DFT results

MoRhPt6 (C2/m)
functional: r2SCAN meta-GGA
remark: metallic, and in good metals electrons carry most of the heat
Pugh's ductility index (B/G): 2.45
longitudinal wave speed cL: 4.80 km/s
vt: 2.47 km/s
average speed of sound: 2.76 km/s
Debye temperature θD: 334 K
minimum phonon thermal conductivity: 0.89 W m-1 K-1

Ag3SbF8 (C222)
functional: r2SCAN+rVV10
electron mass parallel to the b-axis: 0.64 m_0
electron effective mass along [001]: 0.71 m_0
me*[100]: 0.80 m_0

Pd4AuBi (C2/m)
functional: r2SCAN meta-GGA
stiffness coefficient c46: -14.2 GPa

Cu3Nb2N3S (P1)
functional: r2SCAN+rVV10
cell volume per atom: 12 Å³ per atom

Mn3Co (Immm)
functional: r2SCAN meta-GGA
stiffness coefficient c11: 163 GPa
stiffness coefficient c12: 86.5 GPa
stiffness coefficient c13: 103 GPa
stiffness coefficient c22: 218 GPa
stiffness coefficient c23: 22.9 GPa
stiffness coefficient c33: 217 GPa

YNb3S6 (P6_3/mcm)
functional: HSE06 with spin–orbit coupling
intrinsic electrical conductivity divided by the relaxation time at 600 K: 0.0014 ×10¹⁸ per Ω m s
intrinsic electrical conductivity divided by the relaxation time at 900 K: 0.039 ×10¹⁸ per Ω m s

orthorhombic BaSi2 (Pnma)
functional: r2SCAN meta-GGA
E_f: -0.5 eV atom⁻¹
experimental value: formation enthalpy -36.6 kcal/mol (298 K)

ordered Hf0.5Zr0.5O2 (P2_12_12_1), (210) surface
functional: r2SCAN meta-GGA
surface formation energy: 1.5 J/m²

C7H11ClN2O2S (P-1)
functional: r2SCAN+rVV10
mean Bader atomic volume of carbon: 8.3 Å3
mean Bader atomic volume of hydrogen: 5.5 Å3
mean Bader atomic volume of oxygen: 14.2 Å3
mean Bader atomic volume of nitrogen: 13.5 Å3
mean Bader atomic volume of sulfur: 25.3 Å3
mean Bader atomic volume of chlorine: 34.8 Å3

SrZn5 (Cmcm)
functional: r2SCAN meta-GGA
occupation n_3d per Zn atom: 10
mean energy of the filled zinc 3d states measured from the Fermi level: -7.53 eV

Ca(HF)(AsF6)2 (P2_1/c)
functional: r2SCAN meta-GGA
electron density-of-states effective mass: 1.1 m_0
Nc at 300 K: 2.8e+19 cm⁻³
gap to the next-higher conduction band: 0.38 eV
mh* (DOS): 27 m_0
NV (300 K): 3.5e+21 cm⁻³
energy separation between the two highest valence bands: 0.00 eV

Ag5SnSe5 (C2/m)
functional: r2SCAN meta-GGA
E_f: -0.2 eV atom⁻¹

CaSn3Se4 (Pm)
functional: r2SCAN+rVV10
electron mass parallel to the b-axis: 0.15 m_0
conduction-band effective mass at 2° from the a axis: 0.19 m_0
electron effective mass me* at 2° from the (001) normal: 0.32 m_0

RuRhTe4 (P2_1/c), (010) surface, 12.8-Å-thick slab
functional: DFT-LDA
electron work function: 4.8 eV

CaYCu4 (Immm)
functional: r2SCAN meta-GGA
E_f: -0.1 eV atom⁻¹

CdVO3 (Pnma)
functional: r2SCAN meta-GGA
net spin moment: 0.2 μB/atom
experimental value: net moment 0.2 μB/atom (roughly, at 2 K, by SQUID magnetometry, on a polycrystal)

ZrMoS4 (Pm), -1.5% biaxial strain in the (001) plane
functional: HSE06+D3(BJ)
lowest optical phonon frequency at Γ (imaginary shown as negative): 88.21 cm⁻¹

W3MnB3 (Cmcm)
functional: r2SCAN meta-GGA
E_f: -0.4 eV atom⁻¹

La4SiTe2S (P2/m)
functional: r2SCAN+rVV10
elastic shear modulus: 35.9 GPa
tensile modulus: 90.9 GPa
Poisson ratio (ν): 0.27
mass per unit volume: 5.88 g/cm^3
B: 64.6 GPa
universal anisotropy index A^U: 1.8

MgIn4Ga (C2/m)
functional: r2SCAN meta-GGA
modulus of the gallium nuclear quadrupole coupling e²Qq/h: 11.6 MHz
highest nuclear quadrupole resonance frequency of gallium: 5.83 MHz

ordered Hg0.4Cd0.6Se0.2S0.8 (I-4m2), hole-type charge carriers
functional: r2SCAN with spin–orbit coupling
remark: The undoped crystal's own electrons and holes change the coefficient by 10 μV/K or more up to 10¹⁸ per cm³ at 600 K and up to 10¹⁹ at 900 K, and the second set's often at heavier doping and lower temperature too. Those values, of which some even have their sign reversed, hang on the gap, and on giving electrons and holes the same relaxation time. r2SCAN usually makes a gap too narrow
thermopower at 900 K for a doping level of 1e+18 cm⁻³: -159 μV K⁻¹
thermopower at 900 K for a doping level of 1e+19 cm⁻³: 353 μV K⁻¹
thermopower at 900 K for a doping level of 1e+20 cm⁻³: 308 μV K⁻¹
thermopower at 900 K for a doping level of 1e+21 cm⁻³: 123 μV K⁻¹

Si3N4 (10−10) (β-silicon nitride type)/Ta (110) interface
functional: r2SCAN+rVV10
remark: this method failed its lab check
separation work: 3.71 J/m²
work of adhesion (limited to the metal's work of cohesion): 3.71 J/m²
contact angle (CA): 73 deg

Mg2Ga8Al (P4/mmm)
functional: r2SCAN meta-GGA
elastic shear modulus: 15.8 GPa
tensile modulus: 43.4 GPa
Poisson ratio (ν): 0.38
mass per unit volume: 5.26 g/cm^3
B: 59.4 GPa
universal anisotropy index A^U: 0.95

Mg2Ni10As3P (C2)
functional: PET-OMat-S (machine-learned potential)
transverse elastic wave velocity in the polycrystal: 2.514 km/s
Debye temperature ΘD from the average sound velocity: 356.1 K